DFT results

When delafossite PdCoO2 (+1% uniaxial strain along [0001]) is calculated with DFT (PBEsol), the theoretical energy band gap is 0.0 eV. As measured, unstrained PdCoO2 (R-3m) has a band gap of 0 eV (a metal, no gap).
We ran HSE06 hybrid DFT on ScInAl2N4 (space group I-4) and found that its theoretical energy band gap is 3.7 eV.